RhIrSr2O8 (space group #5); MACE-MPA-0 (machine-learned potential); volume per atom 15.4 A^3/atom
Ni3AgSb2Bi (space group #8), under uniaxial strain of -0.75% in the [001] direction; DFT-r2SCAN; volume per atom 18.2 A^3/atom
SnCuPd14 (space group #38); DFT-r2SCAN; volume per atom 15.0 A^3/atom
SrCa2Cu2Ge2 (space group R-3m); DFT-r2SCAN; volume per atom 23.5 A^3/atom
Zr3AlC4 (space group Pm-3m); DFT-r2SCAN; volume per atom 12.5 A^3/atom
Ba2ZnO3 (space group Immm); PET-OMat-S (machine-learned potential); volume per atom 18.3 A^3/atom; vs observed: Ba2ZnO3 (C2/c): volume 17.36 Å³/atom (diffraction)
Mo3S3Se2Te (space group P3m1); DFT (LDA); volume per atom 18.9 A^3/atom
RhNiBO5 (space group #2); r²SCAN+U; volume per atom 9.4 A^3/atom
B2 InY; DFT-r2SCAN; volume per atom 26.5 A^3/atom; vs observed: volume 27.65 Å³/atom (diffraction)
ZnAg4 (space group #12); DFT-r2SCAN; volume per atom 16.6 A^3/atom
ZnPt6Sb (space group #225); PET-OMat-S (machine-learned potential); volume per atom 16.0 A^3/atom
Cd8K16OTe15 (space group #2); r²SCAN+rVV10; volume per atom 36.3 A^3/atom
silicon carbide (space group #173); DFT-HSE06; volume per atom 10.4 A^3/atom; vs observed: SiC (R3m): volume 10.36 Å³/atom (diffraction)
V18Li2O39 (space group #12); r²SCAN+U; volume per atom 11.3 A^3/atom; vs observed: volume 11.38 Å³/atom (293 K, diffraction)
Co5Mn2Si (space group #55); DFT-PBEsol (remark: doubtful: it relaxed to a cell whose proportions differ from the given one's by over 8%); volume per atom 10.4 A^3/atom
Sn3Al2F12 (space group #12); DFT-r2SCAN; volume per atom 14.4 A^3/atom
NbTiHf2N4 (space group #10); TM; volume per atom 10.8 A^3/atom
Al2InN3 (space group #44), +3.6% (001) biaxial strain; PET-MAD-S 1.6 (machine-learned potential); volume per atom 12.3 A^3/atom
VGaIn2O6 (space group #187); DFT-r2SCAN; volume per atom 11.6 A^3/atom
BaRb2GeTe4 (space group #198); r²SCAN+rVV10; volume per atom 40.3 A^3/atom
Bi2CdMgLi2 (space group #115); r²SCAN+rVV10; volume per atom 26.0 A^3/atom
MgNi2Sb (space group Fm-3m); OFR2; volume per atom 14.1 A^3/atom; vs observed: volume 13.84 Å³/atom (diffraction)
HoSm3Li4Se8 (space group #166); DFT-r2SCAN; volume per atom 23.9 A^3/atom
rhombohedral nickel(II) sulfide; r²SCAN+D3 (remark: D3 may have made this false); volume per atom 13.4 A^3/atom; vs observed: volume 14.02 Å³/atom (diffraction)